DFT results

Ba2Sb (I4/mmm)
functional: DFT (r2SCAN)
V/N: 43.5 Å^3/atom

CsAuMgTe₂ (#67), -1.5% biaxial strain in the (010) plane
functional: hybrid DFT (HSE06)
V/N: 36.3 Å^3/atom

YbMgB₂₄C₄ (#44)
functional: r²SCANh
V/N: 7.3 Å^3/atom

La₄GePTe₂ (#10)
functional: WC
V/N: 30.7 Å^3/atom

In₂AuAlSb₂P₂ (#1)
functional: DFT (r2SCAN)
V/N: 26.3 Å^3/atom

La2Cu4Zn3In (P-4m2)
functional: DFT (r2SCAN)
V/N: 19.0 Å^3/atom

RbVOBr₄ (#5)
functional: rev-vdW-DF2
remark: doubtful: two programs disagree under rev-vdW-DF2
V/N: 27.4 Å^3/atom

MgHgSn₂As₄ (#82)
functional: r²SCAN+rVV10
V/N: 27.7 Å^3/atom

Nb₂W₅ (#166), -0.5% biaxial strain in the (0001) plane
functional: vdW-DF3-opt2
V/N: 16.2 Å^3/atom

NiSnTe₃ (#148)
functional: r²SCAN+rVV10
V/N: 27.0 Å^3/atom

RbCuPdSe₅ (#11)
functional: DFT (r2SCAN)
V/N: 25.9 Å^3/atom

CsNa₄Ag₃F₁₂ (#204)
functional: DFT (r2SCAN)
V/N: 14.5 Å^3/atom

Mg₆PdPt₅ (#65)
functional: DFT (r2SCAN)
V/N: 15.5 Å^3/atom

BaCaPt₂Sn₄ (#38)
functional: DFT (r2SCAN)
V/N: 25.5 Å^3/atom

CaAg₂GeS₄ (#23)
functional: HISS+SOC
V/N: 22.0 Å^3/atom

SrLaCuTe2Se (Cmcm)
functional: r²SCAN+rVV10
V/N: 29.2 Å^3/atom

Zr₂Sn (#65)
functional: hybrid DFT (HSE06)
V/N: 22.1 Å^3/atom

CoNiMn₂ (#123)
functional: DFT-PBEsol
V/N: 11.5 Å^3/atom

Cu2CdSiS4 (Pmn21), at 5 GPa
functional: PET-OMat-S (machine-learned potential)
V/N: 18.4 Å^3/atom
measured: Cu2CdSiS4 (Pmn21) at ambient pressure: volume 19.24 Å³/atom (diffraction)

Cr₈Fe (#139)
functional: DFT (r2SCAN)
V/N: 12.7 Å^3/atom

NaCdInBr4 (P21/m)
functional: r²SCAN+rVV10
V/N: 31.5 Å^3/atom

scandium niobate (#12)
functional: SevenNet-l3i5 (machine-learned potential)
V/N: 14.2 Å^3/atom

Ta₂RuSi₂ (#127)
functional: DFT (r2SCAN)
V/N: 14.9 Å^3/atom

MnPtCu₂ (#119)
functional: DFT (r2SCAN)
V/N: 13.2 Å^3/atom